DFT results

At the r2SCAN meta-GGA level, Mn2Ni4AlSi (space group P4/mmm) shows a cell volume per atom of 11.7 Å^3/atom.
At the r2SCAN meta-GGA level, γ-molybdenum monocarbide (space group P-6m2) (at 5 GPa) shows a cell volume per atom of 10.2 Å^3/atom.
According to r2SCAN+rVV10, PaCl4F (space group P-1) has a cell volume per atom of 27.0 Å^3/atom.
According to DFT (PBEsol), AuScGe (space group P6_3mc) (at 10 GPa) has a cell volume per atom of 16.9 Å^3/atom. As measured, AuScGe (P63mc) at ambient pressure has a volume of 18.34 Å³/atom (diffraction).
At the r2SCAN+rVV10 level, AlLiRb2H6 (space group R-3m) shows a cell volume per atom of 13.2 Å^3/atom.
According to r2SCAN meta-GGA, Sn4BaTe5 (space group R-3m) has a cell volume per atom of 34.7 Å^3/atom.
At the DFT (PBEsol) level, delafossite CuRhO2 (space group R-3m) shows a cell volume per atom of 11.5 Å^3/atom. In the lab, it shows a volume of 11.71 Å³/atom (diffraction).
According to r2SCAN meta-GGA, B2 PdCu (space group Pm-3m) (-2% uniaxial strain along [110]) has a cell volume per atom of 13.2 Å^3/atom. Experiment gives unstrained PdCu (Pm-3m) a volume of 13.34 Å³/atom (diffraction).